V<sub>2</sub>LaSr<sub>3</sub>O<sub>8</sub> [No. 38]
functional: hybrid DFT (HSE06)
largest absolute integrated magnetization in any V atomic sphere: 1.41 μ_B

Ag3TaF8 [P1]
functional: r2SCAN+rVV10
cell volume per atom: 12.9 Å³ per atom

Zn<sub>4</sub>IrSc [No. 216]
functional: DFT (r2SCAN)
cell volume per atom: 14.2 Å³ per atom

Hf2ZrS [Cmcm]
functional: DFT (r2SCAN)
Zr NQCC (absolute value): 47.2 MHz
highest pure quadrupole resonance frequency of zirconium: 14.1 MHz
S-site V<sub>zz</sub>: 1.73 ×10²¹ V/m²
electric field gradient asymmetry η at the sulfur nucleus: 0.84
S NQCC (absolute value): 2.91 MHz
highest pure quadrupole resonance frequency of sulfur: 1.62 MHz

CaMo2O4 [Imma], V substituting for Mo, 1 in 8
functional: r2SCAN+rVV10
M<sub>tot</sub> per cell: 1 μ_B
maximum spin magnetic moment on a single atom: 1.633 μ_B

PdSn4P2 [P2/m]
functional: r2SCAN+rVV10
K<sub>0</sub>: 68 GPa

monazite-type SrSeO<sub>4</sub>, La at the Sr position (LaSr), assuming phase equilibrium with the bulk decomposition products
functional: r2SCAN with HSE06 band edges
remark: further charges may be stable
formation energy in the +1 charge state with the Fermi level at the valence band maximum: -2.93 eV

AlPd<sub>5</sub>Mg<sub>2</sub>(100) [No. 55], film thickness 13.5 Å
functional: optB88-vdW
DOS within ~0.2 eV of E<sub>F</sub>: 0.312 states/eV per atom

Cu<sub>2</sub>K<sub>3</sub>HP<sub>4</sub>O<sub>14</sub> [No. 2]
functional: DFT (r2SCAN)
elastic stiffness C24: 5.7 GPa
elastic stiffness C25: -1.6 GPa
elastic stiffness C26: -0.8 GPa
elastic stiffness C34: -3.4 GPa
elastic stiffness C35: -4.0 GPa
elastic stiffness C36: -1.5 GPa

AlNa<sub>5</sub>O<sub>4</sub> [No. 59]
functional: r2SCAN shifted to the HSE06 gap
optical absorption edge at 1 μm⁻¹ (direct transitions only): 4.54 eV
calculated onset energy in excess of the band gap E<sub>g</sub>: 0.47 eV
optical absorption edge at 10 μm⁻¹ (direct transitions only): 4.91 eV
α<sub>dir</sub>(589 nm): 0.00 per μm
limiting efficiency of a 0.5-micrometre-thick solar cell based on the direct absorption spectrum: 0.0 %

tetragonal CaSnN₂ (calcium tin nitride) [#122]
functional: DFT (r2SCAN)
calculated band gap E<sub>g</sub>: 1.71 eV
experimental value: CaSnN2 (R-3m): band gap 2.3 eV (UV-vis diffuse reflectance)

Y2Ni3Ga4Al [P-4m2]
functional: DFT (r2SCAN)
Y-site V<sub>zz</sub>: 4.32 ×10²¹ V/m²
electric field gradient asymmetry η at the yttrium nucleus: 0.10
Al-site V<sub>zz</sub>: -0.64 ×10²¹ V/m²
electric field gradient asymmetry η at the aluminum nucleus: 0.00
Al NQCC (absolute value): 2.28 MHz
highest pure quadrupole resonance frequency of aluminum: 0.684 MHz

KYZnTe3 [Cmcm]
functional: r2SCAN+rVV10
energy above the convex hull: 15 meV/atom
cohesive energy: 3.68 eV/atom
mass per unit volume: 4.92 g/cm3
ΔE<sub>f</sub> with SOC: -1.265 eV/atom

FeLa<sub>4</sub>OS<sub>6</sub> [No. 8]
functional: hybrid DFT (HSE06)
calculated band gap E<sub>g</sub>: 1.89 eV

PuCaKCl<sub>6</sub> [No. 163]
functional: r2SCAN+rVV10
energy above the convex hull: 48 meV/atom
cohesive energy: 4.17 eV/atom
mass per unit volume: 3.17 g/cm3
ΔE<sub>f</sub> with SOC: -2.528 eV/atom

ZrV5P3 [P21/m]
functional: DFT (r2SCAN)
calculated band gap E<sub>g</sub>: 0.00 eV

InAlSe3 [P61]
functional: r2SCAN+rVV10
shear modulus: 18.0 GPa
elastic modulus: 45.7 GPa
Poisson ratio (ν): 0.27
mass per unit volume: 4.74 g/cm3
bulk modulus under hydrostatic loading: 33.1 GPa
universal anisotropy: 0.06

ScGdO<sub>2</sub> [No. 166]
functional: DFT-PBEsol
Voigt–Reuss–Hill shear modulus: 52.07 GPa
aggregate Young's modulus Y (VRH): 136.3 GPa
single-crystal elastic constant C11: 173.1 GPa
single-crystal elastic constant C12: 66.24 GPa
single-crystal elastic constant C13: 88.99 GPa
single-crystal elastic constant C33: 263.8 GPa

sillenite-type Bi<sub>12</sub>SiO<sub>20</sub>
functional: hybrid DFT (HSE06)
calculated band gap E<sub>g</sub>: 3.61 eV
experimental value: optical gap 3.25 eV (at an unstated temperature, by spectroscopic ellipsometry, on a single crystal)

RuTi<sub>2</sub> [No. 123]
functional: OFR2
DOS within ~0.2 eV of E<sub>F</sub>: 0.864 states/eV per atom

Hg<sub>2</sub>P<sub>2</sub>Se<sub>6</sub> [No. 15], O at the Se position (OSe), crystallographic site 8f, atomic coordinates (0.21, 0.11, 0.16)
functional: hybrid DFT (HSE06)
remark: further charges may be stable
(0/+2) transition level above the valence band: 0.05 eV
(0/+2) transition level below the conduction band: 1.84 eV

Ni<sub>4</sub>Co<sub>2</sub>B [No. 125]
functional: DFT (r2SCAN)
calculated band gap E<sub>g</sub>: 0.00 eV

UCoGa [P-62m], +2.4% biaxial strain in the (0001) plane, other dimensions held
functional: DFT-PBEsol
average nearest-neighbor distance: 2.621 angstrom
shortest center-to-vertex distance in the U coordination polyhedron: 2.788 angstrom
longest U–X distance (X = first-shell neighbor): 3.406 angstrom

Ni<sub>3</sub>Ta<sub>2</sub>Se<sub>8</sub> [No. 55], temperature: 300, carriers: holes, doping: 19
functional: r2SCAN's bands with HSE06's correction to the gap (with spin-orbit coupling)
calculated fundamental gap including spin–orbit effects: 0.85 eV

Sn<sub>2</sub>Se<sub>3</sub> [No. 62]
functional: r2SCAN+rVV10
mass per unit volume: 5.84 g/cm3
cohesive energy: 3.46 eV/atom

In<sub>3</sub>BPSb<sub>3</sub> [No. 160]
functional: DFT (r2SCAN)
remark: without LO-TO splitting
ω<sub>max</sub>(Γ): 527 cm⁻¹

ZnCa<sub>3</sub>Ge<sub>3</sub> [No. 12]
functional: DFT (r2SCAN)
Zn-site V<sub>zz</sub>: -2.05 ×10²¹ V/m²
electric field gradient asymmetry η at the zinc nucleus: 0.11
Zn NQCC (absolute value): 6.05 MHz
highest pure quadrupole resonance frequency of zinc: 1.81 MHz

C20H36N2O4 [P-1]
functional: r2SCAN + SOC
valence-band spin splitting: 0.00 meV
linear-in-k valence-band spin-splitting parameter: 0.00 eV Å
spin-orbit-induced spin splitting in the conduction band: 0.00 meV
conduction-band spin-splitting coefficient α: 0.00 eV Å

IrRuY<sub>4</sub> [No. 14]
functional: DFT (r2SCAN)
Y 4d PDOS per atom integrated over occupied states: 1.9
DOS-weighted average of E − E<sub>F</sub> over occupied Y 4d states: -1.99 eV
Ru 4d PDOS per atom integrated over occupied states: 7.7
DOS-weighted average of E − E<sub>F</sub> over occupied Ru 4d states: -1.84 eV
Ir 5d PDOS per atom integrated over occupied states: 8.2
DOS-weighted average of E − E<sub>F</sub> over occupied Ir 5d states: -2.75 eV

tetragonal Al₂BiP (aluminum bismuth phosphide) [#122]
functional: r2SCAN+rVV10
highest principal lattice thermal conductivity (LTC) at 300 K from an r2SCAN phonon BTE calculation: 24.13 W/m-K

GeO<sub>2</sub>(10-11) (P3<sub>1</sub>21) on Ca<sub>4</sub>Bi<sub>2</sub>O(001) (I4/mmm)
functional: r2SCAN+rVV10
shortest interfacial contact distance: 2.17 angstrom
interfacial dipole shift: 1.44 eV

amorphous Ge32Sb27Te24Se17
functional: r2SCAN+rVV10
remark: a learned potential made the glass
mass density ρ<sub>m</sub>: 5.492 g/cm3
Young's modulus E: 29.763 GPa
mean coordination: 2.997
average nearest-neighbor bond length: 2.675 angstrom
formation energy per atom (E<sub>form</sub>): 0.013 eV/atom